orthorhombic Li₂SnSSe₂ (Imm2); LC-ωPBE (remark: without LO-TO splitting); highest-frequency Γ mode without LO–TO splitting: 369 1/cm
orthorhombic Sc₈BiSbTe₆ (Fmm2), -2% uniaxial strain along [010]; SevenNet-0 (machine-learned potential); strain energy: 1.925 meV atom⁻¹; longitudinal stress in uniaxial tension (+) or compression (−): -1.168 GPa
MnIrS3 (R-3), at 300 K; r²SCAN; median phonon mean free path for heat conduction: 81 nm; median group velocity of heat-carrying phonons: 2.5 km s⁻¹; median lifetime of heat-carrying phonons: 28 ps
triclinic BaCdZn₂F₈ (P-1); r2SCAN shifted to the HSE06 gap; long-wavelength index of refraction: 1.50; electronic dielectric constant: 2.26; real refractive index (589 nm): 1.51; birefringence in the long-wavelength limit: 0.022; birefringence at 589 nm: 0.023; Abbe value: 79
MgAgSb (I-4c2), Sb vacancy, in the growth that favours it most; r2SCAN with HSE06 band edges (remark: further charges may be stable); defect formation enthalpy with the Fermi energy at midgap: 1.65 eV
orthorhombic Fe₁₃Pt₃ (Amm2); r²SCAN; average Bader volume of Fe: 11.4 Å³; average Bader volume of Pt: 18.1 Å³
hexagonal Mn₅Si₃B (P6₃/mcm); r²SCAN; E_form: -0.35 eV atom⁻¹
CsTlFe2Cl8 (C2/m); r2SCAN+U+rVV10; unsigned on-site spin magnetic moment (Fe, w/ SOC): 3.90 Bohr magnetons
tetragonal Ra₂NdCu₂NbO₈ (P4/mmm); r²SCAN; E_form: -2.53 eV atom⁻¹
triclinic Ca₂AgIrO₆ (P1); r²SCAN; antiferromagnetic transition temperature: 245 K; mean-field ordering temperature: 353 K; asymptotic Curie temperature: 85 K; energy width of the spin-wave spectrum: 346 meV; maximum spin-wave velocity: 26 km s⁻¹; lowest magnon velocity: 8.9 km s⁻¹
Rb2TmBiS4 (P2/m); r2SCAN+rVV10 (remark: 4f levels left out); convex hull distance ΔE_hull: 0.0 meV atom⁻¹; volumetric mass density: 5.17 g/cm3; E_form (SOC): -1.518 eV atom⁻¹
orthorhombic Na₄Ag₂PSb (Amm2), Si replacing Sb, 1 in 4; HSE; theoretical HOMO-LUMO gap: 0.157 eV; net spin magnetic moment per cell: 1 Bohr magnetons; largest single-site spin moment (m_max): 0.170 Bohr magnetons
rhombohedral MnIr₂Ga₄ (R-3m); r²SCAN; B_0: 164 GPa
L12 YbAl₃; r²SCAN; elastic stiffness constant C11: 160 GPa; elastic stiffness constant C12: 34.3 GPa; elastic stiffness constant C44: 78.1 GPa; vs experiment: C11 = 193 GPa (cubic AuCu3-type, single crystal, 10 K, inelastic x-ray scattering), C12 = 18 GPa (cubic AuCu3-type, single crystal, 300 K, inelastic x-ray scattering), C44 = 86 GPa (cubic AuCu3-type, single crystal, 10 K, inelastic x-ray scattering)
hexagonal Ba₄Nb₂O₉ (P6₃/m); r²SCAN; Fröhlich polaron constant α of conduction electrons: 3.86; stabilisation energy of the electron polaron: 209 meV; polaronic electron mass: 3.0 m_0; mean polar LO phonon energy: 51 meV
Nb6Zn6N (Fd-3m); r²SCAN; volume-normalised absorption cross-section of a small spherical particle in water over 400–700 nm: 11 μm²/μm³; volume-normalised absorption cross-section of a small spherical particle in water over 700–1350 nm: 3.8 μm²/μm³